Simulation summary

Zr4NiCo (I422) was studied in mBEEF, where its electronic DOS in a window of about ±0.2 eV centered on the Fermi energy equals 1.114 states/eV per atom.
Within r2SCAN meta-GGA, BaCoAgP (P4/nmm) is found to have a nearest-neighbour bond length d(Co–P) of 2.22 Å, a first-neighbor distance r(Ag–Ag) of 2.73 Å and a nearest-neighbour bond length d(Ba–P) of 3.26 Å.
MgLaRhGe2 (I-4m2) was studied in DFT (PBEsol), where its softest optical mode frequency at q = 0 (negative if unstable) equals 103.4 cm-1, its ρ_ph(300 K) in the ab plane equals 25.47 micro-ohm cm, its phonon-limited resistivity along the c axis at room temperature equals 28.10 micro-ohm cm, its e-ph coupling constant equals 0.234 and its electron mean free path λ (300 K) equals 8.877 nm.
Within r2SCAN meta-GGA, Ag3Ge5P6(110) surface (I-43m) (remark: may be polar) is found to have a surface energy σ of 0.96 J/m2.
Within HSE06 hybrid DFT, TbBi2O4Br (P4/mmm) (remark: 4f levels left out) is found to have a theoretical energy gap of 2.27 eV.
the HfSi2(021) (Cmcm)/AlAs(110) (F-43m) contact was studied in r2SCAN+rVV10 with HSE06 band edges (remark: this method failed a lab check: a barrier's change between two metals on one substrate), where its Schottky barrier to the conduction band equals 0.51 eV and its Schottky barrier to the valence band equals 1.47 eV.
Within r2SCAN meta-GGA, Ti2Pd3Sb (C2/m) is found to have an electronic DOS at the Fermi energy of 0.76 per eV per atom.
Experiment gives Mn3Sn (P63/mmc) an ordered moment of 2.54 μB (single crystal, for Mn, single-crystal neutron diffraction at 300 K). Within LAK, Mn3Sn (P63/mmc) is found to have a μ_spin(Mn) of 4.03 μB.
Within r2SCAN+rVV10, platinum pentafluoride (C2/c) is found to have a B/G ratio of 1.66, a compressional wave velocity of 2.84 km s⁻¹, a transverse acoustic velocity of 1.64 km s⁻¹, a Debye velocity of 1.82 km s⁻¹, a Debye temperature of 234 K and a lower limit of lattice thermal conductivity of 0.63 W/(m·K).
Within HSE06+SOC, positive charge carriers (holes) in rubidium hexafluorobromate (R-3m) (remark: The holes are so heavy that they may hop rather than move in bands, which the calculation assumes) is found to have a thermoelectric power at room temperature and a carrier density of 1e+18 cm⁻³ of 760 μV K⁻¹, a thermoelectric power at room temperature and a carrier density of 1e+19 cm⁻³ of 562 μV K⁻¹, a thermoelectric power at room temperature and a carrier density of 1e+20 cm⁻³ of 364 μV K⁻¹ and a thermoelectric power at room temperature and a carrier density of 1e+21 cm⁻³ of 176 μV K⁻¹.
Within PBEsol+DMFT at 600 K with a fixed double counting, W2Mo2Mn3 (P6/mmm) is found to have a magnetic-ion contribution to the states at the poorer edge of the DMFT gap (0 if there is no gap or a wide band sets it) of 0.00 %.
Within r2SCAN meta-GGA, VCr7 (I4/mmm) (remark: doubtful: the reference from which the result counts may be unsound) is found to have an E_f of 0.19 eV atom⁻¹.
Within r2SCAN meta-GGA, BaZn2(PO4)2 (R-3) is found to have an electron effective mass in the ab plane of 0.44 m₀ and an electron effective mass along c of 0.60 m₀.
Within r2SCAN meta-GGA, the (100) facet of Ba(AsF6)(BF4) (Pnma) (outermost layer 3 F, subsurface F, As and 3 F, from the bulk band edges) is found to have an E_vac − E_CBM of 4.51 eV.
La3CuO2Se3 (Pnma) was studied in r2SCAN meta-GGA, where its E above hull equals 0.0 meV/atom, its E_coh equals 5.81 eV atom⁻¹ and its crystal density equals 6.58 g/cm³.
Within r2SCAN-L, TiNiPtAl (F-43m) is found to have a mean atomic volume of 14.0 Å^3/atom.
Within HSE12s+SOC, a 2D slab of Hf2ZrS4Te2 (C2/m) (2-layer slab) is found to have a theoretical energy gap of 0.43 eV.
Within r2SCAN meta-GGA, Ba5Al5Bi (P-6m2) is found to have a solar energy absorption of an opaque layer of 49 %, a visible light transmittance of a 10 nm film of 28 %, a hyperbolic bandwidth of 0.00 eV and a mean interband ε″ (800–2500 nm) of 23.
Within HSE06+SOC, n-type conduction in TiFeCoAl (F-43m) is found to have a highest power factor normalised by the relaxation time at room temperature of 39 ×10¹⁰ W/(m K² s), a highest power factor normalised by the relaxation time at 600 K of 82 ×10¹⁰ W/(m K² s) and a highest power factor normalised by the relaxation time at 900 K of 110 ×10¹⁰ W/(m K² s).
C15H14N2OSe (P-1) was studied in r2SCAN+rVV10, where its ⟨q_Bader⟩(C) equals 0.20 e, its ⟨q_Bader⟩(H) equals 0.07 e, its ⟨q_Bader⟩(O) equals -1.16 e, its ⟨q_Bader⟩(N) equals -1.33 e and its ⟨q_Bader⟩(Se) equals -0.20 e.
Within HISS, Sc2InAl2N5 (C2/m) (-1% biaxial strain in the (001) plane) is found to have a theoretical energy gap of 3.69 eV.
Within r2SCAN+rVV10 with HSE06 band edges, H vacancy in ZnC6H2O4N2·2H2O (P-1) (site 2i at 0.2 0.75 0.64, in equilibrium with the phases into which the crystal would decompose) (remark: further charges may be stable) is found to have a defect formation energy E^f for a mid-gap Fermi level of 2.08 eV.
V4CrRu3 (Pmmm) was studied in r2SCAN meta-GGA, where its ⟨q_Bader⟩(V) equals 0.96 e, its ⟨q_Bader⟩(Cr) equals -0.15 e and its ⟨q_Bader⟩(Ru) equals -1.23 e.
Zr2TiPd4Sb4 (I-42m) (at 600 K) was studied in r2SCAN meta-GGA, where its κ_L ∥ a (within one 100 nm grain) equals 2.7 W/(m·K), its intragrain lattice thermal conductivity along b for a grain size of 100 nm equals 2.7 W/(m·K) and its intragrain lattice thermal conductivity along c for a grain size of 100 nm equals 2.2 W/(m·K).